B3 BeTe by GGA-PBEsol => elastic stiffness coefficient c44 50.79 GPa, VRH Poisson's ratio 0.224, longitudinal acoustic velocity (polycrystalline average) 4.751 km s⁻¹, S-wave velocity of the polycrystalline material 2.834 km s⁻¹, ΘD (elastic) 333.1 K
magnesium oxide (MgO) [Fm-3m] by GGA-PBE => elastic stiffness coefficient c44 143.7 GPa, VRH Poisson's ratio 0.188, longitudinal acoustic velocity (polycrystalline average) 9.465 km s⁻¹, S-wave velocity of the polycrystalline material 5.867 km s⁻¹, ΘD (elastic) 907.5 K [experiment: C44 = 156 GPa (periclase, single crystal), Poisson's ratio = 0.18 (298 K), longitudinal speed of sound = 9.692 km/s (periclase, single crystal, 298 K, isotropic average from single-crystal data), transverse speed of sound = 6.05 km/s (periclase, 298 K, isotropic aggregate (VRH)), Debye temperature = 945 K (300 K, from elastic constants)]
intermetallic LiCu2Al [Fm-3m] by GGA-PBEsol => elastic stiffness coefficient c44 89.62 GPa, VRH Poisson's ratio 0.296
nickel silicide (Ni2Si5) [P4/mmm] by MACE-MPA-0 (machine-learned potential) => elastic stiffness coefficient c44 52.30 GPa, VRH Poisson's ratio 0.314, longitudinal acoustic velocity (polycrystalline average) 6.664 km s⁻¹, S-wave velocity of the polycrystalline material 3.467 km s⁻¹, ΘD (elastic) 484.2 K
intermetallic Ti2NbRu3 [P4/mmm] by PET-OMat-S (machine-learned potential) => elastic stiffness coefficient c44 87.88 GPa, VRH Poisson's ratio 0.314, longitudinal acoustic velocity (polycrystalline average) 6.090 km s⁻¹, S-wave velocity of the polycrystalline material 3.172 km s⁻¹, ΘD (elastic) 427.7 K
MoWAl6 [P4/mmm] by EAM (force field) (remark: doubtful: it relaxed to a cell whose proportions differ from the given one's by over 8%) => elastic stiffness coefficient c44 33.09 GPa, VRH Poisson's ratio 0.357, longitudinal acoustic velocity (polycrystalline average) 4.583 km s⁻¹, S-wave velocity of the polycrystalline material 2.160 km s⁻¹, ΘD (elastic) 282.6 K
hexagonal TaB2, at 9 GPa by PET-OMAD-S (machine-learned potential) => elastic stiffness coefficient c44 252.0 GPa, VRH Poisson's ratio 0.197, longitudinal acoustic velocity (polycrystalline average) 6.624 km s⁻¹, S-wave velocity of the polycrystalline material 4.067 km s⁻¹, ΘD (elastic) 648.8 K [experiment: TaB2 (P6/mmm) at ambient pressure: Debye temperature = 545 K]
B2 YZn [Pm-3m] by GGA-PBEsol => elastic stiffness coefficient c44 46.75 GPa, VRH Poisson's ratio 0.277, longitudinal acoustic velocity (polycrystalline average) 4.360 km s⁻¹, S-wave velocity of the polycrystalline material 2.420 km s⁻¹, ΘD (elastic) 287.3 K [experiment: C44 = 47.3 GPa (single crystal, single-crystal measurement), Debye temperature = 307 K (from the elastic constants, on a single crystal)]
scandium indium nitride (ScInN2) [R-3m] by PET-OMat-S (machine-learned potential) => elastic stiffness coefficient c44 90.97 GPa, VRH Poisson's ratio 0.249, longitudinal acoustic velocity (polycrystalline average) 7.106 km s⁻¹, S-wave velocity of the polycrystalline material 4.106 km s⁻¹, ΘD (elastic) 588.4 K
TaNbC2 [P4/mmm] by PET-MAD-S 1.6 (machine-learned potential) => elastic stiffness coefficient c44 86.14 GPa, VRH Poisson's ratio 0.260, longitudinal acoustic velocity (polycrystalline average) 6.121 km s⁻¹, S-wave velocity of the polycrystalline material 3.485 km s⁻¹, ΘD (elastic) 515.4 K
L12 LaPd3 [Pm-3m] by DFT-LDA => elastic stiffness coefficient c44 61.70 GPa, VRH Poisson's ratio 0.330, longitudinal acoustic velocity (polycrystalline average) 4.468 km s⁻¹, S-wave velocity of the polycrystalline material 2.250 km s⁻¹, ΘD (elastic) 289.7 K
potassium nickel oxide (K2NiO2) [I4/mmm] by SevenNet-0+D3(BJ) (machine-learned potential) => elastic stiffness coefficient c44 8.62 GPa, VRH Poisson's ratio 0.300, longitudinal acoustic velocity (polycrystalline average) 4.067 km s⁻¹, S-wave velocity of the polycrystalline material 2.173 km s⁻¹, ΘD (elastic) 267.5 K